First-principles data

formula, symmetry, measured, theory, result
rhombohedral NiCo3GeSi3, "R3, #146", -, PBEsol+DMFT, Sommerfeld coefficient 9.072 mJ/(mol K²)
trigonal Te, "P3_121, #152", "bulk modulus 19.4 GPa (trigonal chain structure, high-pressure x-ray diffraction), heat capacity 25.5 J/(mol K) (273 to 373 K, mean over range)", r2SCAN+rVV10, B_static 20 GPa; volumetric elastic modulus at 0 K 20 GPa; volumetric elastic modulus at 300 K 17 GPa; Cp(300 K) 25.0 J/(mol K); specific heat (300 K) 0.196 kJ/(kg K)